Simulation summary

Task: estimate the r²SCAN+U result for Ni2O(SO4) (I41/amd).
Answer: mean Ni spin moment together with the spin it induces in its surroundings 2 μB

Q: What does r²SCAN+rVV10 give for trigonal U2H2I3Br (P3m1)?
A: The E above hull is 1 meV/atom, the cohesion energy is 3.94 eV atom⁻¹, the crystal density is 7.17 g/cm3 and the energy of formation including the spin-orbit interaction is -1.081 eV atom⁻¹.

Task: estimate the HSE06+SOC result for an InxGa1−xAs (x = 0.5625)/In0.75Al0.0625Ga0.1875As heterostructure, pseudomorphic on In0.625Al0.375As(001).
Answer: conduction band offset of In0.75Al0.0625Ga0.1875As with respect to In0.5625Ga0.4375As -0.0110 eV, valence band offset of In0.5625Ga0.4375As with respect to In0.75Al0.0625Ga0.1875As 0.0165 eV, calculated energy gap of In0.5625Ga0.4375As 0.540 eV and calculated energy gap of In0.75Al0.0625Ga0.1875As 0.546 eV

Q: What does r²SCAN with HSE06 band edges give for Pb_Bi in tetragonal silver bismuth chromium oxide AgBiCr2O8 (I-4) (remark: By its imaginary polar vibration the perfect crystal would distort at 0 K, and these numbers are for the undistorted form)?
A: The unpaired electron number in the q = +1 state is 0.00, the unpaired electron number in the q = 0 state is 1 and the unpaired electron number in the q = -1 state is 0.00.

Q: What does r2SCAN give for Sc5NiIn4 (P4/mmm)?
A: The shear modulus is 41.7 GPa, the Young modulus is 106 GPa, the Poisson coefficient is 0.27, the crystal density is 5.88 g/cm3, the incompressibility K is 78.1 GPa and the universal elastic anisotropy index is 0.65.

Q: What does r2SCAN give for orthorhombic strontium calcium zinc phosphide SrCaZnP2 (Cmc21) (temp. 300 K)?
A: The third-order force as a percentage of the second-order force for classical thermal displacements is 19, the percent 4-phonon contribution to τ⁻¹ of heat-carrying phonons is 5 and the off-diagonal contribution to lattice thermal conductivity in percent is 6.

Q: What does r2SCAN give for tetragonal manganese platinum silicide MnPt5Si (P4/mmm)?
A: The imaginary permittivity ε″ at 633 nm is 30.

Task: estimate the HSE06+SOC result for electrons in MgCd2S3 (Imm2).
Answer: S (300 K, doping 1e+18 cm⁻³) -298 uV/K, S (300 K, doping 1e+19 cm⁻³) -124 uV/K and S (300 K, doping 1e+20 cm⁻³) -33 uV/K

Q: What does r2SCAN give for monoclinic intermetallic Ca4RhAu (C2/c)?
A: The Vzz at the Rh nucleus is -10.8 ×10²¹ V/m² and the quadrupole asymmetry parameter for rhodium is 0.29.

Task: estimate the r2SCAN result for TiCo6Si6 (P6/mmm).
Answer: calculated bandgap 0.00 eV

Measurements on NpRu2Si2 (I4/mmm) find a volume of 16.33 Å³/atom (diffraction).
Q: What does r2SCAN give for tetragonal neptunium ruthenium silicide NpRu2Si2 (I4/mmm)?
A: The V/N is 16.8 Å^3/atom.

Task: estimate the r2SCAN result for cubic cadmium telluride CdTe2 (Pa-3).
Answer: formation energy from the elements -0.31 eV atom⁻¹